DFT results

HfZrPd2 in Pmmm, on the lattice of HfZrAu2 by PBEsol+DMFT -> electronic heat capacity coefficient γ 9.084 mJ/(mol K²)
rhombohedral Ba₃Pd₈Pt in R-3m by r2SCAN -> energy above hull 0.0 meV/atom, cohesive energy 4.26 eV/atom, states at Fermi level 0.82 per eV per atom, unenhanced Sommerfeld coefficient 23.2 mJ/(mol K²), density 9.92 g/cm³, formation energy with spin-orbit coupling -0.536 eV/atom
tetragonal Ba₂PdRuO₆ in I4/m by r2SCAN -> energy above hull 66 meV/atom, cohesive energy 4.96 eV/atom, states at Fermi level 0.32 per eV per atom, unenhanced Sommerfeld coefficient 7.6 mJ/(mol K²), density 6.87 g/cm³
tetragonal ZrTiFe₂Ir₂Ga₂ in P-4m2 by PBEsol+DMFT -> electronic heat capacity coefficient γ 2.592 mJ/(mol K²)
tetragonal PrFe₂C₂ in I4/mmm by PBEsol+DMFT -> electronic heat capacity coefficient γ 8.180 mJ/(mol K²)
monoclinic TiZrSe₂Te₂ in C2/m by PBEsol+DMFT -> electronic heat capacity coefficient γ 3.660 mJ/(mol K²)
rhombohedral TiPt₂Al₄ in R-3m, (0001)-oriented surface, t_film = 13.8 Å by PBEsol+DMFT -> electronic heat capacity coefficient γ 15.491 mJ/(mol K²)
Hf3AsN3 in C2/m by r²SCAN, harmonic, at constant volume -> harmonic heat capacity at 298 K by r2SCAN 140.0 J/(mol K)
hexagonal Y₁₀NiZn₃ in P6₃/mmc by r2SCAN -> energy above hull 14 meV/atom, cohesive energy 3.81 eV/atom, states at Fermi level 0.60 per eV per atom, unenhanced Sommerfeld coefficient 19.9 mJ/(mol K²), density 5.08 g/cm³
tetragonal YZrGe in P4/nmm by r2SCAN -> energy above hull 9 meV/atom, cohesive energy 5.37 eV/atom, states at Fermi level 0.67 per eV per atom, unenhanced Sommerfeld coefficient 4.77 mJ/(mol K²), density 6.03 g/cm³
amorphous Si₀.₇₁P₀.₁₅Mg₀.₁₄O₁.₉₃₅ by r²SCAN+rVV10 (remark: a learned potential made the glass) -> vibrational entropy at 300 K 1.74 k_B per atom, zero-point energy 102 meV/atom
tetragonal MoPt₄ in I4/m, under biaxial strain of -1% in the (001) plane by PBEsol+DMFT -> electronic heat capacity coefficient γ 10.350 mJ/(mol K²)
RuIn2 in Fddd, at 3 GPa by PBEsol+DMFT -> electronic heat capacity coefficient γ 0.606 mJ/(mol K²)
cubic Tl₃O₄ in Fd-3m by r2SCAN -> energy above hull 34 meV/atom, cohesive energy 3.26 eV/atom, states at Fermi level 0.25 per eV per atom, unenhanced Sommerfeld coefficient 4.06 mJ/(mol K²), density 9.97 g/cm³, formation energy with spin-orbit coupling -0.697 eV/atom
hexagonal Hf₂Zr₃TiN₆ in P-62m by PBEsol+DMFT -> electronic heat capacity coefficient γ 8.23 mJ/(mol K²)
ZnBeO2 in I-42d by r2SCAN -> vibrational entropy (50 K) 2.4 J/(mol K), vibrational entropy (100 K) 11.6 J/(mol K), vibrational entropy (200 K) 33.6 J/(mol K), vibrational entropy (298 K) 56.4 J/(mol K), vibrational entropy (600 K) 111.2 J/(mol K), vibrational entropy (1000 K) 158.4 J/(mol K)
cubic Nb₂WMo in F-43m by PET-OMAD-S (machine-learned potential) -> lowest optical phonon at the zone centre (negative if imaginary) 163.6 cm⁻¹, mean linear thermal expansion coefficient at 300 K 5.832 10⁻⁶/K, mean Grüneisen parameter at 300 K 1.540, heat capacity at constant pressure at 300 K 94.80 J/(mol K), entropy at 298.15 K 127.40 J/(mol K)
NdScO3 in Pnma by r2SCAN -> vibrational entropy (50 K) 6.5 J/(mol K), vibrational entropy (100 K) 24.5 J/(mol K), vibrational entropy (200 K) 66.0 J/(mol K), vibrational entropy (298 K) 102.5 J/(mol K), vibrational entropy (600 K) 179.5 J/(mol K), vibrational entropy (1000 K) 240.5 J/(mol K)
hexagonal YIr₆Ge₄ in P-6m2 by r2SCAN -> energy above hull 3 meV/atom, cohesive energy 6.21 eV/atom, states at Fermi level 0.32 per eV per atom, unenhanced Sommerfeld coefficient 8.2 mJ/(mol K²), density 14.78 g/cm³, formation energy with spin-orbit coupling -0.506 eV/atom
monoclinic HfTaTi₂Se₈ in C2/m by PBEsol+DMFT -> electronic heat capacity coefficient γ 14.00 mJ/(mol K²)
triclinic LiCrMo₂O₈ in P-1 by r²SCAN+U -> vibrational entropy (50 K) 17 J/(mol K), vibrational entropy (100 K) 59 J/(mol K), vibrational entropy (200 K) 152 J/(mol K), vibrational entropy (298 K) 232 J/(mol K), vibrational entropy (600 K) 404 J/(mol K), vibrational entropy (1000 K) 547 J/(mol K)
EuCo3O6 in C2/m by r²SCAN+U -> energy above hull 23 meV/atom, states at Fermi level 0.22 per eV per atom, unenhanced Sommerfeld coefficient 5.2 mJ/(mol K²), density 6.34 g/cm³
A15 V3Pd in Pm-3n by PBEsol+DMFT at 600 K with a fixed double counting -> magnetic ions' share of the states at the poorer edge of the gap by DMFT, taken as 0 if there is no gap or a wide band sets it 0.00 %, electronic heat capacity coefficient by DMFT 26.8 mJ/(mol K²)
tetragonal YCuAs₂ in P4/nmm by r2SCAN -> energy above hull 0.0 meV/atom, cohesive energy 4.37 eV/atom, states at Fermi level 0.21 per eV per atom, unenhanced Sommerfeld coefficient 1.96 mJ/(mol K²), density 6.70 g/cm³
monoclinic Mn₂P₂S₇ in C2 by r2SCAN -> vibrational entropy (50 K) 37 J/(mol K), vibrational entropy (100 K) 104 J/(mol K), vibrational entropy (200 K) 220 J/(mol K), vibrational entropy (298 K) 308 J/(mol K), vibrational entropy (600 K) 484 J/(mol K), vibrational entropy (1000 K) 620 J/(mol K)
triclinic RbCu₂SnF₈ in P-1 by r2SCAN -> energy above hull 93 meV/atom, cohesive energy 3.85 eV/atom, states at Fermi level 0.27 per eV per atom, unenhanced Sommerfeld coefficient 7.8 mJ/(mol K²), density 4.28 g/cm³, formation energy with spin-orbit coupling -2.280 eV/atom
Th2OsSi3 in Fmmm by r2SCAN -> energy above hull 0.0 meV/atom, cohesive energy 6.47 eV/atom, states at Fermi level 0.52 per eV per atom, unenhanced Sommerfeld coefficient 7.38 mJ/(mol K²), density 9.86 g/cm³, formation energy with spin-orbit coupling -0.807 eV/atom
hexagonal ScTi in P-6m2, periodic 1/1 multilayer by PBEsol+DMFT -> electronic heat capacity coefficient γ 8.890 mJ/(mol K²)
hexagonal Nb₃Te₄ in P6₃/m by r²SCAN+rVV10 -> vibrational entropy (50 K) 29.4 J/(mol K), vibrational entropy (100 K) 91.7 J/(mol K), vibrational entropy (200 K) 189.7 J/(mol K), vibrational entropy (298 K) 254.8 J/(mol K), vibrational entropy (600 K) 373.8 J/(mol K), vibrational entropy (1000 K) 462.7 J/(mol K)
tetragonal zircon BVO (BiVO4) by r2SCAN -> mean linear thermal expansion coefficient at 300 K 8.176 10⁻⁶/K, thermal expansion coefficient across the c axis at 300 K 5.553 10⁻⁶/K, thermal expansion coefficient along the c axis at 300 K 13.42 10⁻⁶/K, mean Grüneisen parameter at 300 K 1.352, heat capacity at constant pressure at 300 K 116.64 J/(mol K), entropy at 298.15 K 143.10 J/(mol K); vs lab value: BiVO4 (monoclinic, C2/c): linear thermal expansion coefficient = 4.664 10⁻⁶/K (ceramic, 298 to 508 K, dilatometry)
hexagonal Hf₆CuBi₂ in P-62m by r2SCAN -> energy above hull 0.0 meV/atom, cohesive energy 5.40 eV/atom, states at Fermi level 0.63 per eV per atom, unenhanced Sommerfeld coefficient 13.32 mJ/(mol K²), density 13.27 g/cm³, formation energy with spin-orbit coupling -0.204 eV/atom
cubic Zr₃In in Pm-3n by r2SCAN -> lowest optical phonon at the zone centre (negative if imaginary) 95.99 cm⁻¹, mean linear thermal expansion coefficient at 300 K 8.952 10⁻⁶/K, mean Grüneisen parameter at 300 K 1.489, heat capacity at constant pressure at 300 K 100.16 J/(mol K), entropy at 298.15 K 152.56 J/(mol K)